DFT results

CrMnAlB2 (Amm2) / r2SCAN meta-GGA / volume: 9.4 Å³ per atom
RhIr₃ (Cmmm, no. 65) / HSEsol+SOC / volume: 13.6 Å³ per atom
Ga (Fm-3m, no. 225) / r2SCAN meta-GGA / volume: 17.9 Å³ per atom [experiment: Ga (Cmcm): volume 18.63 Å³/atom (220 K, diffraction)]
NaCuNpSe₃ (Cmcm, no. 63) / r2SCAN meta-GGA / volume: 24.3 Å³ per atom
NaLi₂CuF₆ (R3, no. 146) / r2SCAN meta-GGA / volume: 10.6 Å³ per atom
cubic KClO₄ (F-43m, no. 216) / r2SCAN+rVV10 / volume: 16.6 Å³ per atom [experiment: volume 17.37 Å³/atom (diffraction)]
κ-Na₂Si₂O₅ / r2SCAN meta-GGA / volume: 12.9 Å³ per atom [experiment: volume 13.07 Å³/atom (diffraction)]
TiTaMo (C2/m, no. 12) / r2SCAN meta-GGA / volume: 16.7 Å³ per atom
Hf3Au5 (P4/mmm) / r2SCAN meta-GGA / volume: 18.6 Å³ per atom
Na₂HgAuBr₆ (P1, no. 1) / r2SCAN+rVV10 / volume: 29.5 Å³ per atom
SmNiB₄ (I4/mmm, no. 139) / r2SCAN meta-GGA / volume: 10.3 Å³ per atom
V₄CN (C2/m, no. 12) / r2SCAN meta-GGA / volume: 10.6 Å³ per atom
LaCu₅Ga₇ (Imm2, no. 44) / r2SCAN meta-GGA / volume: 15.3 Å³ per atom
PtTe (P-3m1, no. 164) / r2SCAN+D4 / volume: 25.2 Å³ per atom [experiment: PtTe (P63/mmc): volume 19.93 Å³/atom (diffraction)]
Li2Cr2B4O9(OH)3 (Pc) / r2SCAN+U / volume: 7.3 Å³ per atom
Zr₆AlGaP (P-6, no. 174) / r2SCAN+D3(BJ) / volume: 19.9 Å³ per atom